Calculated properties

Mg10Si3O14(OH)4 in Pnn2 | DFT (r2SCAN) | ΔE_f: -2.72 eV atom⁻¹; vs measured: Mg10Si3O14(OH)4 (superhydrous B, Pnnm): formation enthalpy -2.762 eV/atom (298 K, drop-solution calorimetry)
ordered GeSe0.25S0.75 in P-1, no. 2, point defect V_Se | r²SCAN+rVV10 with HSE06 band edges (remark: further charges may be stable) | no. of unpaired electrons for defect charge +2: 0.00 | no. of unpaired electrons for defect charge 0: 0.00 | no. of unpaired electrons for defect charge -1: 1 | no. of unpaired electrons for defect charge -2: 0.00
Rb2PdF5 in P4/mmm, no. 123 | DFT (r2SCAN) | convex hull distance ΔE_hull: 2 meV/atom | E_coh per atom: 3.60 eV atom⁻¹ | density ρ: 4.00 g/cm³
YInSc2Al2N6 in Cm | DFT (PBEsol) | lowest zone-centre optic mode frequency (negative when imaginary): 132.3 cm-1 | average high-frequency dielectric constant: 8.554 | directionally averaged long-wavelength refractive index: 2.925
Al2Se3 in Cc | DFT (r2SCAN) | mean atomic volume: 25.4 Å^3/atom; vs measured: volume 24.63 Å³/atom (diffraction)
antimonselite (antimony triselenide), (001) face, outermost layer Se, subsurface Sb, from the bulk band edges | r²SCAN+rVV10 | E_vac − E_CBM: 4.54 eV; vs measured: Sb2Se3 (Pnma): surface electron affinity 4.15 eV
Ca3LuSb3 in Cc, no. 9 | r²SCAN+rVV10 | V_zz(Lu): -3.09 ×10²¹ V/m² | quadrupole asymmetry parameter for lutetium: 0.55 | absolute value of the nuclear quadrupole coupling constant of lutetium: 261 MHz | highest NQR transition frequency for Lu: 54.2 MHz
YPO4 in Pnma | DFT (r2SCAN) | ΔE_f: -3.19 eV atom⁻¹
ordered Mg1.5Zn3.5Au2 in C2/m, no. 12 | DFT (r2SCAN) | ⟨V_Bader⟩(Mg): 6.1 Å³ | ⟨V_Bader⟩(Au): 26.6 Å³ | ⟨V_Bader⟩(Zn): 14.9 Å³
SrB2C2 in P4/mbm, (100) surface, 5.4 Å film | hybrid DFT (HSE06) | theoretical min. direct gap: 2.347 eV
P63mc BeO(10-10) on F-43m InP(100) | r²SCAN+rVV10 | separation work: 0.80 J/m² | smallest cross-interface atomic separation: 2.22 angstrom | dipole potential step across the interface: -0.20 eV
orthorhombic KAuO2(010)/tetragonal BaTiO3(110) heterojunction | r²SCAN+rVV10 with HSE06 band edges | ΔE_v (KAuO2 relative to BaTiO3): 1.43 eV | ΔE_c (KAuO2 relative to BaTiO3): 1.04 eV
MgNi2O4 in I4_1/a, no. 88 | r²SCAN+U shifted to the HSE06 gap | refractive index n (λ → ∞): 2.41 | ε_∞: 5.83 | optical constant n at 589 nm: 2.76 | double refraction at long wavelengths: 0.088 | double refraction for 589 nm light: 0.017 | direct-transition absorption onset at α = 1 × 10⁴ cm⁻¹: 2.41 eV
FePt4 in I4/m, no. 87, (100) face, 12.2 Å thick film | DFT (r2SCAN) | magnetic moment: 0.94 μB per atom
Ti6SnBi2 in P-62m, no. 189 | DFT (r2SCAN) | interband part of Im ε(ω) at a photon energy of 0.5 eV: 54 | interband part of Im ε(ω) at a photon energy of 0.75 eV: 50 | interband part of Im ε(ω) at a photon energy of 1 eV: 41 | interband part of Im ε(ω) at a photon energy of 1.25 eV: 39 | interband part of Im ε(ω) at a photon energy of 1.5 eV: 32 | interband part of Im ε(ω) at a photon energy of 2 eV: 13
Ta4MoC4 in I4/m, no. 87 | r²SCAN+rVV10 | mean atomic volume: 11.8 Å^3/atom
trigonal antimony triiodide | AM05 (remark: it relaxed far from the starting structure) | ΔE_f: -0.34 eV atom⁻¹; vs measured: formation enthalpy -100.4 kJ/mol (298 K)
Rb2NaGaI4 in P2/m, no. 10 | DFT-LDA | theoretical electronic band gap: 2.91 eV
MgAu2F8 in P2_1/c, no. 14, valence-band holes | HSE06 + spin-orbit coupling (remark: The holes are so heavy that they may hop rather than move in bands, which the calculation assumes) | Seebeck coefficient at 600 K and a carrier concentration of 1e+18 cm⁻³: 842 μV K⁻¹ | Seebeck coefficient at 600 K and a carrier concentration of 1e+19 cm⁻³: 644 μV K⁻¹ | Seebeck coefficient at 600 K and a carrier concentration of 1e+20 cm⁻³: 445 μV K⁻¹ | Seebeck coefficient at 600 K and a carrier concentration of 1e+21 cm⁻³: 246 μV K⁻¹
Pt3PdGe4 in Pm, no. 6 | PET-OMat-S (machine-learned potential) | B_0: 137 GPa
Bi2WO6 in Cmc21, electrons | HSE06 + spin-orbit coupling | Seebeck coefficient at room temperature and a carrier concentration of 1e+18 cm⁻³: -532 μV K⁻¹ | Seebeck coefficient at room temperature and a carrier concentration of 1e+19 cm⁻³: -334 μV K⁻¹ | Seebeck coefficient at room temperature and a carrier concentration of 1e+20 cm⁻³: -140 μV K⁻¹ | Seebeck coefficient at room temperature and a carrier concentration of 1e+21 cm⁻³: -30 μV K⁻¹
CaGe in Cmcm | optB86b-vdW | ΔE_f: -0.74 eV atom⁻¹
TiNb4C4 in I4/m, (001) surface, 6.7 Å film | HSE12s (remark: doubtful: it includes the strain energy of another functional's geometry) | specific surface energy: 1.89 J/m²
NiIrCu in Cmcm | DFT (r2SCAN) | V_zz(Ni): -2.14 ×10²¹ V/m² | quadrupole asymmetry parameter for nickel: 0.52 | absolute value of the nuclear quadrupole coupling constant of nickel: 8.39 MHz | highest NQR transition frequency for Ni: 4.38 MHz | V_zz(Cu): 1.06 ×10²¹ V/m²